{"formula": "InAl4As2P3", "sg": "R3m", "xc": "r²SCAN+SOC", "cell volume per atom [A^3/atom]": 22.5}
{"formula": "triclinic TlHPbF₆", "sg": "P1", "xc": "DFT (PBEsol)", "remark": "doubtful", "cell volume per atom [A^3/atom]": 16.7}
{"formula": "Li4Y3PaTe8", "sg": "R-3m", "xc": "r²SCAN+rVV10", "cell volume per atom [A^3/atom]": 28.5}
{"formula": "triclinic C₁₂H₁₁Cl₃CoN₆", "sg": "P-1", "case": "at a pressure of 2 GPa", "experimental value": "C12H11Cl3CoN6 (P-1) at ambient pressure: volume = 11.87 Å³/atom (100 K, diffraction)", "xc": "r²SCAN+D3(BJ)", "cell volume per atom [A^3/atom]": 10.4}
{"formula": "Mg4RhNiAuAg", "sg": "P3m1", "case": "3 + 3 superlattice", "xc": "PET-OMat-S (machine-learned potential)", "cell volume per atom [A^3/atom]": 16.4}
{"formula": "rhombohedral Ge₃Si₂", "sg": "R-3m", "case": "biaxially strained by +3% in the (0001) plane", "xc": "Tersoff (force field)", "cell volume per atom [A^3/atom]": 22.6}
{"formula": "rhombohedral PbNaF₃", "sg": "R3c", "xc": "r2SCAN meta-GGA", "cell volume per atom [A^3/atom]": 15.8}
{"formula": "orthorhombic Rh₅TaTi₂", "sg": "Pbam", "xc": "r2SCAN meta-GGA", "cell volume per atom [A^3/atom]": 14.8}